Calculated properties

compound; space group; system; theory; remark; result; expt.
AgMg3Ba4; P4/mmm, No. 123; -; DFT (r2SCAN); -; "shear modulus μ 10.7 GPa; elastic modulus 26.8 GPa; Poisson's ratio 0.26; density ρ 3.80 g/cm^3; bulk modulus 18.2 GPa; universal anisotropic index 0.72"; -
Fe2Tl3Se4; C2/m, No. 12; -; r2SCAN+rVV10; -; "mean Tl Bader volume 31.1 Å^3; mean Fe Bader volume 12.9 Å^3; mean Se Bader volume 30.7 Å^3"; -
lithium triniobate; C2/c, No. 15; -; hybrid DFT (HSE06); -; "calculated smallest direct gap 4.45 eV; calculated SOC-corrected band gap 4.37 eV"; LiNb3O8 (P21/c): band gap = 3.89 eV (powder, optical absorption edge), band gap = 3.76 eV (powder, diffuse reflectance)
Au6AgCr; P4/mmm, No. 123; -; DFT (r2SCAN); -; mean atomic volume 17.2 A^3/atom; -
Ba2HfO4; I4/mmm; K on Ba's site; r2SCAN with HSE06 band edges; -; "charge-state transition level (0/-1) referenced to the VBM 0.81 eV; charge-state transition level (0/-1) under the CBM 4.04 eV"; -
Al8ScY3; P3m1, No. 156; -; DFT (r2SCAN); -; "unscreened free-carrier plasma energy ħω_p 3.84 eV; minimum unscreened plasma energy over polarizations 3.71 eV; first (lowest) plasmon energy 14.53 eV; solar-weighted absorptance of an optically thick sample 41 %; daylight transmission at 10 nm thickness 18 %; spectral width of the hyperbolic regime 0.00 eV"; -
Sr8CaP6; R-3; electrons; HSE06+SOC; -; "(PF/τ)_max (300 K) 5.4 ×10¹⁰ W/(m K² s); (PF/τ)_max (600 K) 14 ×10¹⁰ W/(m K² s); (PF/τ)_max (900 K) 24 ×10¹⁰ W/(m K² s)"; -
ordered Sn0.2Ge0.4Si0.4; Imm2, No. 44; -; DFT-LDA; -; mean atomic volume 22.9 A^3/atom; -
FeCu2Ga; P4/mmm; -; DFT-LDA; -; "elastic stiffness constant C12 167.7 GPa; elastic stiffness constant C13 151.2 GPa; elastic stiffness constant C33 270.4 GPa; elastic stiffness constant C44 108.8 GPa; highest spin moment of any atom 1.525 Bohr magnetons; m_L (most magnetic element) 0.034 Bohr magnetons"; -
AgCoY3; P-1, No. 2; -; DFT (r2SCAN); -; mean atomic volume 24.9 A^3/atom; -
CdKRbF4; I4mm, No. 107; -; DFT (r2SCAN); -; "Rb 4p electron count per atom (filled states) 6.0; rubidium 4p band centre (filled states only, valence band top at zero) -8.08 eV; K 3p electron count per atom (filled states) 6.0; potassium 3p band centre (filled states only, valence band top at zero) -10.97 eV; Cd 4d electron count per atom (filled states) 9.9; cadmium 4d band centre (filled states only, valence band top at zero) -5.07 eV"; -
Sn2Ga; R-3m, No. 166; -; DFT (r2SCAN); -; closest Ga–Sn contact distance 2.80 Å; -
NpAgKS3; Cmcm, No. 63; -; DFT (r2SCAN); -; "m*_h,a 2.0 m₀; m_h* (∥ c) 2.3 m₀; hole eff. mass (b direction) 14 m₀"; -
beryllium hypophosphite; P4_12_12, No. 92; -; r2SCAN+rVV10; -; "energy above the convex hull 32 meV/atom; atomization energy per atom 4.35 eV/atom; density ρ 1.94 g/cm^3"; -
CdCu2SiTe2Se2; Fmm2, No. 42; -; r2SCAN+rVV10; -; "closest Si–Se contact distance 2.32 Å; closest Cu–Se contact distance 2.42 Å; closest Si–Te contact distance 2.52 Å; closest Cd–Se contact distance 2.70 Å"; -
a-(Ta2O5)0.77(HfO2)0.23; -; -; r2SCAN+rVV10; a learned potential made the glass; "density ρ 7.648 g/cm^3; Young's modulus E 96.967 GPa; mean number of nearest neighbours around a cation 5.771; mean nearest-neighbour bond distance 1.981 Å; formation energy -3.098 eV/atom"; -
GaYBa2Te5; Cmc2_1, No. 36; geometry from r2SCAN plus rVV10 nonlocal correlation; G0W0 from r2SCAN; -; calculated band gap 1.55 eV; band gap = 1.08 eV (powder, diffuse reflectance)
Ga4AgNi; P4/mmm, No. 123; -2% [001] uniaxial strain; DFT (PBEsol); -; "average DOS within approximately ±0.2 eV of the Fermi level 0.337 states/eV per atom; σ_uniaxial (tensile > 0) -0.956 GPa"; -
C3H9Cl3GaSb; Pnma; -; r2SCAN+rVV10; -; ΔE_f -0.44 eV/atom; -
SnTa3; Pm-3n, No. 223; P = 2 GPa; LAK; -; average DOS within approximately ±0.2 eV of the Fermi level 0.984 states/eV per atom; -
monoclinic HfTe3(001) deposited on tetragonal SnF4(001); -; -; r2SCAN+rVV10 with HSE06 band edges; this method failed a lab check: a barrier's change between two metals on one substrate; "n-type Schottky barrier height 0.0310 eV; p-type Schottky barrier height 5.51 eV"; -
CuLaO2; P6_3/mmc, No. 194; -; DFT (r2SCAN); -; conduction-band effective mass 0.93 m₀; -
Nb4MnO12; P1, No. 1; at 600 kelvin; r2SCAN+U; -; "ω at 50% κ_ph accumulation 61 1/cm; ω at 90% κ_ph accumulation 144 1/cm"; -
SrZn2F6; C2/m; (110) surface, ending in F over F and Zn, from the bulk band edges; DFT (r2SCAN); -; surface ionization potential 7.92 eV; -
Co3CrO8; C2/m; -; r2SCAN+U+rVV10; -; paramagnetic Curie–Weiss temperature 71 K; -
MnLaN2(100); Pmmn, No. 59; MnLaN2-terminated, with MnLaN2 beneath, from the bulk band edges; hybrid DFT (HSE06); -; surface ionization potential 3.30 eV; -
CaBaSb; P4/nmm, No. 129; -; r2SCAN+D3(BJ)+SOC; -; ΔE_f -1.03 eV/atom; -
C19H19NO; Cc; -; r2SCAN+rVV10; -; "electron density-of-states effective mass 2.6 m₀; effective density of states in the conduction band at 300 K 1.1e+20 cm^-3; CB1–CB2 separation 0.08 eV; hole mass 6.2 m₀; m_h* (DOS) 11 m₀; N_v at 300 K 9e+20 cm^-3"; -
TiPt5Ga; P4/mmm; -; DFT (r2SCAN); -; "temperature coefficient of resistivity at 300 K 0.35 % per K; electrical resistivity at 77 K 2.4 micro-ohm cm; ρ_wire (8 nm, 300 K, best of three axes) 28 micro-ohm cm; current-weighted electron mean free path at 300 K 20 nm; τ_Drude (300 K) 22 fs; Wiedemann–Franz electronic thermal conductivity at 300 K 56 W/mK"; -
InMn2AgSe4; I-42m, No. 121; at 300 kelvin; r2SCAN+rVV10; -; "cubic-to-harmonic force ratio in percent at classical thermal displacements 24; four-phonon percentage of the total scattering rate of heat-carrying phonons 30; 100 × κ_C/(κ_P + κ_C) 8"; -
Zn3CdS3Te; P3m1, No. 156; -; hybrid DFT (HSE06); without LO-TO splitting; ω_max(Γ) 332 1/cm; -
Ag4SF4; C2/m, No. 12; -; DFT (r2SCAN); -; "elastic constant C11 69.0 GPa; elastic constant C12 60.2 GPa; elastic constant C13 54.8 GPa; elastic constant C22 81.9 GPa; elastic constant C23 41.4 GPa; elastic constant C33 107 GPa"; -